Computed values

r²SCAN+rVV10 run on TlAgPu2Br8 (P2/m) finished: distance to the convex hull = 81 meV atom⁻¹, energy of cohesion = 3.52 eV/atom, mass density = 5.80 g/cm^3, formation energy with SOC = -1.420 eV/atom
r2SCAN run on MgB₄ (Pnma), absolute temperature 600 K finished: median mean free path of heat carriers = 6.9 nm, median group velocity of heat-carrying phonons = 5.9 km/s, median relaxation time τ of the heat carriers = 1.0 ps
r²SCAN+U+rVV10 run on KNiBr₃ (Pnma) finished: electron effective mass m* = 7.60 m_0
r²SCAN with HSE06 band edges run on stannite-type Cu₂ZnSnSe₄, antisite Sn on the Zn sublattice (SnZn), at the allowed chemical potentials that minimize its formation energy (remark: further charges may be stable) finished: formation energy at the VBM for charge state +2 = 0.24 eV, formation energy at the VBM for charge state +1 = 0.59 eV
r2SCAN run on Ti3Ta3Pt2 (R32) finished: volume = 16.4 Å3/atom
MACE-MPA-0 (machine-learned potential) run on RhCu₂Ga (P4/mmm) (remark: without LO-TO splitting) finished: ω_max(Γ) = 214 cm^-1
r2SCAN run on Co₄CuAl₅ (R3̄m), +3% biaxial strain parallel to (0001) finished: perpendicular strain ε_⊥ along the (0001) normal = -1.228 %
r2SCAN run on La₂Co₃Ge (R3̄m) finished: closest Co–Co contact distance = 2.62 angstrom, NN Co–Ge separation = 2.79 angstrom, NN La–Co separation = 3.08 angstrom
r²SCAN+rVV10 run on C₇H₄N₂O₂Se (P2₁) finished: E_f = 0.08 eV/atom
HSE06 run on MoO₃ (Cmcm), treated as non-magnetic finished: calculated lowest direct bandgap = 3.10 eV, mass density = 4.20 g/cm^3; vs expt.: MoO3 (Pnma): density = 4.696 g/cm³ (299 K); MoO3 (orthorhombic alpha-MoO3, Pnma): smallest direct gap = 3.2 eV (nanostructure, diffuse reflectance spectroscopy)
r2SCAN run on TbFe₂Si₂ (I4/mmm) finished: Tb 5d partial density of states at the Fermi level per eV per Tb atom = 0.32, Fe 3d partial density of states at the Fermi level per eV per Fe atom = 0.31, Si 3p partial density of states at the Fermi level per eV per Si atom = 0.14
HSE06 run on CsK₂PdO₂ (Pnnm) finished: largest unsigned sphere-projected magnetic moment among palladium sites = 0.50 μB, largest unsigned sphere-projected magnetic moment among oxygen sites = 0.21 μB
r2SCAN run on Y2B3C2 (Cmmm) finished: ω_p = 4.7 eV, root-mean-square Fermi velocity = 0.59 ×10⁶ m/s, ω_log = 38 meV, Allen–Dynes root-mean-square phonon frequency ω_2 = 54 meV, λ⟨(ħω)²⟩ = 1600 meV², energy below which phonons contribute 50% of the EPC constant λ = 44 meV
r2SCAN run on TaFeGe (Pnma), (013) surface finished: WF = 4.40 eV
r²SCAN+rVV10, against HSE06's band edges run on MgHg₂Cd₂Te₅ (I4̄m2), interstitial N (Nᵢ) finished: position of the defect's donor level below E_CBM = 0.80 eV, acceptor CTL w.r.t. VBM = 0.98 eV, deepest defect energy level (above the VBM or below the CBM, whichever is closer) = 0.25 eV
PET-OMAD-S (machine-learned potential) run on KTaO3 (R-3) finished: incompressibility = 75 GPa; vs expt.: KTaO3 (cubic perovskite, Pm-3m): bulk modulus = 235 GPa (adiabatic)
r²SCAN with spin–orbit coupling run on BaCa(BO₃)F (Cm), negative charge carriers (e⁻) finished: Seebeck coefficient α for a doping density of 1e+18/cm³ at 900 K = -562 μV K⁻¹, Seebeck coefficient α for a doping density of 1e+19/cm³ at 900 K = -365 μV K⁻¹, Seebeck coefficient α for a doping density of 1e+20/cm³ at 900 K = -178 μV K⁻¹, Seebeck coefficient α for a doping density of 1e+21/cm³ at 900 K = -36 μV K⁻¹
r2SCAN run on LaMg₂Ni₉ (R3̄m) finished: elastic tensor component C11 = 221 GPa, elastic tensor component C12 = 103 GPa, elastic tensor component C13 = 86.7 GPa, elastic tensor component C33 = 264 GPa, elastic tensor component C44 = 64.4 GPa, elastic tensor component C14 = 10.0 GPa
r²SCAN+SOC run on PtAu5 (C2/m), at 4 GPa finished: calculated band gap = 0.00 eV
MACE-MPA-0 (machine-learned potential) run on Co₂Ni (Pnma) finished: volume = 10.9 Å3/atom
r2SCAN run on ScIr₃B₄ (P6₃/m), neutral Sc-site vacancy (VSc), in the scandium-rich limit finished: unrelaxed formation energy E_f = 4.68 eV, change in total magnetic moment = 0.0 μB
r2SCAN run on amorphous Fe₉₁Ta₉ alloy (remark: a learned potential made the glass; some cells are partly ordered) finished: ρ = 8.86 g/cm^3
r2SCAN run on C15 TmIr₂ finished: λ at the reflectance dip = 720 nm, R_min at the reflectivity dip = 61 %
r2SCAN run on Cs₄RbK₃F₈ (R3̄m) finished: m_n* parallel to the (001) plane = 0.46 m_0, conduction-band effective mass along c = 0.56 m_0
r²SCAN+rVV10 run on RbTlGa₂I₄ (P2/m) finished: electron density-of-states effective mass = 0.39 m_0, conduction-band effective DOS at 300 K = 6.1e+18 cm⁻³, energy separation between the two lowest conduction bands = 0.18 eV, hole effective mass = 0.40 m_0, density of states effective mass of holes = 0.47 m_0, effective density of states at the valence band edge at 300 K = 8.2e+18 cm⁻³
CHGNet 0.3.0 (machine-learned potential) run on Ta₂NiIrPt₂Zn₂ (C222), +1.6% biaxial strain parallel to (001) finished: softest optical mode frequency at q = 0 (negative if unstable) = -41.18 cm^-1
rev-vdW-DF2 run on SnMoTe4 (Cm) finished: E_f = -0.04 eV/atom
r²SCAN+rVV10 run on NaCl·H2O (Pmma) finished: hole effective mass along a = 3.3 m_0, hole effective mass along the c axis = 8.2 m_0, hole effective mass along the b axis = 17 m_0
r2SCAN run on La2Ni2Al (Cmmm) finished: 450 nm reflectance = 56 %, 550 nm reflectance = 59 %, 633 nm reflectance = 57 %, 650 nm reflectance = 57 %
r²SCAN shifted to the HSE06 gap run on SrPdP₂O₇ (Imma) finished: refractive index n (λ → ∞) = 1.76, high-frequency dielectric constant = 3.11, refractive index at 589 nm = 1.79, static electronic birefringence = 0.084, birefringence (λ = 589 nm) = 0.096, direct absorption edge (α = 1 μm⁻¹) = 4.71 eV
r2SCAN run on Sc₅Tc₂C₇ (Cmmm) finished: E_f = -0.59 eV/atom
r²SCAN+rVV10 run on Rb2CaCl4 (I4/mmm) finished: modulus of elasticity in shear = 10 GPa, Young's modulus = 26 GPa